potassium tungsten oxide KW₂O₆ (#123) | r2SCAN | formation energy from the elements -2.3 eV atom⁻¹
intermetallic ScPd₃ (#221), fixed TiPd₃ cell | rev-vdW-DF2 | min. optical phonon freq. at Γ (imag. as negative) 151.4 cm^-1
LaAgSI2 (R-3m) | HSE06 | calculated minimum direct energy gap 3.36 eV
La2SnS4 (I-42d) | r²SCAN+rVV10 | calculated energy band gap 1.9 eV
Co(OH)₃ (#8) | r²SCAN+U+rVV10 | magnetic moment per atom 0.0 μ_B/atom
NaHg4As3 (R-3m) | r2SCAN | magnetic moment per atom 0.0 μ_B/atom
intermetallic Ca₅Mg₄In (#83) | r2SCAN | crystallographic density D_x 2.24 g/cm^3 | E_hull (compound itself excluded from the hull) 41 meV per atom | cohesive energy 2.16 eV atom⁻¹ | Fermi-level density of states 0.72 per eV per atom
TiTa2NbGe4 (I-4m2) | PBE (remark: doubtful: it includes the strain energy of another functional's geometry) | formation energy from the elements -0.1 eV atom⁻¹
body-centered cubic Mo, shear strain of +4.5% between the [110] and [001] directions | r2SCAN | electronic density of states near the Fermi level (within about 0.2 eV) 0.561 states/eV per atom | average band velocity magnitude at E_F 8.464 10⁵ m/s | isotropically averaged Drude plasma energy 8.730 eV | direction-averaged ρλ 6.152 10⁻¹⁶ Ω m² | elastic strain energy 10.64 meV per atom | shear stress τ 4.619 GPa; vs experimental value: Mo (Im-3m): product of resistivity and mean free path 6.2 10⁻¹⁶ Ω m² (film, 295 K, by Fuchs' model, Fuchs-Sondheimer fit of resistivity against thickness); unstrained Mo (Im-3m): plasma energy 5.78 eV (from infrared Drude fit, optical)
rubidium tin oxide Rb₂Sn₂O₃ (#166) | vdW-DF-cx | calculated energy band gap 1.1 eV
PdAu3 (I4/mmm) | PBEsol with the coupling to phonons | γ 3.48 mJ/(mol K²)
SiSSe (#156), 2D sheet, 2L | r²SCAN+D3(BJ) | energy of cleavage 0.3 J/m²
Rb2SnAs2 (Ibam) | an optimally tuned hybrid (PBE-based, with a spin-orbit correction) | calculated E_g^dir − E_g (optimally tuned hybrid) 0.20 eV
La2MoO6 (I-42m) | r²SCAN+D4 (remark: without LO-TO splitting) | highest optical phonon frequency at Γ 958 cm^-1
rubidium vanadium molybdenum fluoride Rb₂VMoF₆ (#225) | PBE | crystallographic density D_x 4.54 g/cm^3 | E_hull (compound itself excluded from the hull) 430 meV per atom | cohesive energy 4.24 eV atom⁻¹ | Fermi-level density of states 0.05 per eV per atom
TlInPo₂ (#140) | r²SCAN+rVV10 | magnetic moment per atom 0.0 μ_B/atom